Calculated properties

CuZnP₄O₁₂ (C2/c); r2SCAN meta-GGA; net spin moment: 0.00 μ_B/atom
RhCo₆Pd (P-6m2); vdW-DF2; net spin moment: 1.40 μ_B/atom
Zr₆ON (R32); r2SCAN meta-GGA; net spin moment: 0.00 μ_B/atom
MnTe5 (P2/m); AM05; net spin moment: 0.00 μ_B/atom
CoTi₄Se₈ (C2/m); r2SCAN meta-GGA; net spin moment: 0.11 μ_B/atom
TiFe₂Pd₆ (Fmmm); r2SCAN meta-GGA; net spin moment: 0.80 μ_B/atom
Pt4NiAg (P4/mmm); r2SCAN meta-GGA; net spin moment: 0.31 μ_B/atom
ReF₆ (rhenium(VI) fluoride) (R-3), on the lattice of MnF6; GAM; net spin moment: 0.14 μ_B/atom
MnNb3Se8 (R3m); r2SCAN+rVV10; net spin moment: 0.00 μ_B/atom
KInPu₂Cl₈ (P2/m); r2SCAN+rVV10; net spin moment: 0.83 μ_B/atom
Ba₂RuNbO₆ (P4/mmm), P4/mmm order with 67% unlike pairs; r2SCAN meta-GGA; net spin moment: 0.10 μ_B/atom
CdAlAsTe (P3m1); HSE06 hybrid DFT; net spin moment: 0.00 μ_B/atom
Ga8O5(BO4)(BO3)3 (Cm); HSE06 hybrid DFT; net spin moment: 0.00 μ_B/atom
CeInSn2Br8 (P2/m); r2SCAN+U; net spin moment: 0.08 μ_B/atom
Mg2MnRuN4 (P-1); r2SCAN meta-GGA; net spin moment: 0.00 μ_B/atom
Be₇C₂N₂ (P-4m2); r2SCAN meta-GGA; net spin moment: 0.00 μ_B/atom
Th2Co7 (R-3m); r2SCAN meta-GGA; net spin moment: 0.00 μ_B/atom
FePt2Sb (I4/mmm), on the lattice of FeRh2Sb; r2SCAN meta-GGA; net spin moment: 0.80 μ_B/atom
CuAu-type NiPt; mBEEF; net spin moment: 0.63 μ_B/atom [experiment: Ni0.5Pt0.5 (alloy, Fm-3m): saturation moment per atom 0.22 μB (average moment per atom)]
GaAsO4 (C2221); HSE06 hybrid DFT; net spin moment: 0.00 μ_B/atom
VCr2Pt9 (P4/mmm); r2SCAN meta-GGA; net spin moment: 0.59 μ_B/atom
Hf6CoGa2 (P-62m); r2SCAN meta-GGA (remark: the magnetic order is undecided); net spin moment: 0.04 μ_B/atom
LuScMn₂Ru₂Ge₄ (C222); HSE06 hybrid DFT; net spin moment: 0.63 μ_B/atom
GdP₅ (P2₁/m); r2SCAN meta-GGA; net spin moment: 0.00 μ_B/atom